DFT-r2SCAN predicts that La7Sn3C2 [Cmmm] has an imaginary part of the dielectric constant due to interband transitions at 3 eV of 12 and an imaginary part of the dielectric constant due to interband transitions at 5 eV of 8.4. r2SCAN + SOC gives hexagonal barium titanium sulfide [P6_3/mmc] (remark: The undoped crystal's own electrons and holes change the coefficient by 10 μV/K or more up to 10²⁰ per cm³ at 300 K, up to 10²⁰ at 600 K and up to 10²¹ at 900 K, and the second set's often at heavier doping and lower temperature too. Those values, of which some even have their sign reversed, hang on the overlap, and on giving electrons and holes the same relaxation time. r2SCAN can close a real gap. HSE06 gives these bands a gap of 0.17 eV) an intrinsic Seebeck coefficient along the a axis at room temperature of 50 uV/K, an intrinsic Seebeck coefficient along the a axis at 600 K of 91 uV/K, an intrinsic Seebeck coefficient along the a axis at 900 K of 135 uV/K, an intrinsic Scc(300 K) of -78 uV/K, an intrinsic Scc(600 K) of -129 uV/K and an intrinsic Scc(900 K) of -126 uV/K. DFT-r2SCAN predicts that a (001) slab of tetragonal Sr-Rh-Ir-Ga compound SrRhIrGa2 [I-4m2] (terminated by a half layer of Sr, with Ga beneath) has a surface relaxation Δz of the outer Sr atoms (relative to the slab center, outward positive) of -0.25 angstrom. DFT-HSE06 predicts that an As_{Sn} center in tetragonal Ba-Sn compound Ba3Sn2 [P4_32_12] (remark: further charges may be stable) has a (+1/-1) thermodynamic transition level above the valence band edge of 0.71 eV and a (+1/-1) thermodynamic transition level below the conduction band edge of 0.04 eV. r2SCAN+rVV10 gives monoclinic C7H15N3O5 [P2_1] a ΔEf of -0.5 eV per atom. r2SCAN+U gives monoclinic barium vanadium oxide Ba2VO4 [P2_1/c] a net spin moment of 0.1 μ_B/atom. DFT-r2SCAN gives cubic Fe-Be compound FeBe3 [Pm-3m] a V/N of 9 A^3/atom. DFT-r2SCAN gives monoclinic indium gallium nitride InGa2N3 [Cc] (remark: signs depend on the cell's orientation) an ionic contribution to the Pockels coefficient r33 of -1.30 pm/V, an ionic contribution to the Pockels coefficient r11 of 0.99 pm/V, an ionic contribution to the Pockels coefficient r62 of -0.94 pm/V, an ionic contribution to the Pockels coefficient r21 of -0.92 pm/V, an ionic contribution to the Pockels coefficient r13 of 0.67 pm/V and an ionic contribution to the Pockels coefficient r51 of 0.64 pm/V. RPA@r2SCAN gives trigonal ordered In0.25Al0.75P [P3m1] a ΔEf of -0.7 eV per atom. r2SCAN+SOC gives orthorhombic magnesium orthogermanate [Imma] (at 12 gigapascals) a V/N of 10 A^3/atom. Measurements on Mg2GeO4 (Fd-3m) at ambient pressure find a volume of 10.01 Å³/atom (diffraction). HSE06 + SOC predicts that p-type carriers in monoclinic lanthanum copper selenide LaCuSe2 [P2_1/c] has a Seebeck coefficient at 900 K and a carrier concentration of 1e+18 cm⁻³ of 587 uV/K, a Seebeck coefficient at 900 K and a carrier concentration of 1e+19 cm⁻³ of 391 uV/K, a Seebeck coefficient at 900 K and a carrier concentration of 1e+20 cm⁻³ of 215 uV/K and a Seebeck coefficient at 900 K and a carrier concentration of 1e+21 cm⁻³ of 98 uV/K. DFT (LDA) predicts that orthorhombic La-Cu-In compound LaCu4In [Cmmm] (remark: doubtful: it includes the strain energy of another functional's geometry) has a ΔEf of -0.2 eV per atom.